At the r2SCAN level, orthorhombic Hf2Ga3 (No. 63) shows a mean density of states in a window of roughly ±0.2 eV centred on E_F of 0.322 states/eV per atom.

According to r2SCAN, monoclinic LaPtAu11 (No. 12) has a V_zz at the La nucleus of -3.13 ×10²¹ V/m², a η of the EFG at La of 0.67, a size of the La NMR quadrupolar coupling C_Q of 15.6 MHz and a frequency of the uppermost La NQR line of 3.19 MHz.

At the r2SCAN+rVV10 level, the Ti(10-11)/1L BiOCl contact (remark: the sheet didn't stay whole) shows an unrelaxed work of separation W_sep of 4.49 J/m2, an interlayer distance of 1.77 angstrom, a contact work function of 4.31 eV and a vacuum level shift on adding the 2D layer of 1.04 eV.

At the r2SCAN+rVV10 level, monoclinic Ba3Zn2Bi4 (No. 12) shows a V_zz at the Zn nucleus of -0.72 ×10²¹ V/m², a η of the EFG at Zn of 0.35, a size of the Zn NMR quadrupolar coupling C_Q of 2.11 MHz and a frequency of the uppermost Zn NQR line of 0.619 MHz.

According to r2SCAN, orthorhombic Cu3MnS4 (No. 31) has a shortest Mn–S bond length of 2.24 angstrom and a shortest Cu–S bond length of 2.25 angstrom.

According to DD-RSH-CAM, Ca on Mo's site in 2H-MoS2 (P63/mmc) (remark: further charges may be stable) has a (-1/0) defect level above the top of the valence band of 0.21 eV, a (-1/0) defect level below the bottom of the conduction band of 1.27 eV, a (-2/-1) defect level above the top of the valence band of 0.80 eV and a (-2/-1) defect level below the bottom of the conduction band of 0.67 eV.

At the PBEsol level, monoclinic RbAg2AuS2 (No. 12) ((010) plane strained biaxially by +1.6%) shows a frequency of the lowest Γ-point optical mode (negative values denote imaginary frequencies) of 41.55 cm^-1, a mean clamped-ion dielectric constant of 5.468 and a static refractive index n(0) averaged over directions of 2.338.

According to r2SCAN, orthorhombic V6InSn (No. 51) has a net magnetic moment μ of 0.0 μ_B/atom.

At the r2SCAN level, KCN4HO5 (Cc) shows a C44 of 18.6 GPa, a C55 of 9.1 GPa, a C66 of 10.9 GPa, a C15 of 8.6 GPa, a C25 of -3.3 GPa and a C35 of 1.6 GPa.

According to r2SCAN+rVV10, triclinic BiMg3O5 (No. 2) has a cell volume per atom of 11 Å^3/atom.

According to PBEsol, tetragonal Hf3Ti3Ni4Zn2 (No. 107) (I4mm atomic arrangement with 44% mixed pairs) has a ΔE_f of -0.3 eV atom⁻¹.

According to r2SCAN, Fe2P-type BaCl2 has a r2SCAN band gap before spin-orbit correction of 5.07 eV.

At the r2SCAN level, hexagonal HfMo2 (No. 194) shows a cell volume per atom of 18 Å^3/atom. In the lab, HfMo2 (Fd-3m) shows a volume of 17.93 Å³/atom (diffraction).

According to r2SCAN, trigonal HfTaSnC (No. 164) has a cell volume per atom of 16 Å^3/atom.

According to PBEsol, orthorhombic MgLa2 (No. 63) ((001) plane strained biaxially by -1%) (remark: without LO-TO splitting) has a top zone-centre optical mode of 200 cm^-1.

At the HSE12s level, a neutral Ga vacancy (VGa) in tetragonal Ba2GaBi5 (No. 107) (32 atoms per supercell) shows a mean density of states in a window of roughly ±0.4 eV centred on E_F of 0.467 states/eV per atom.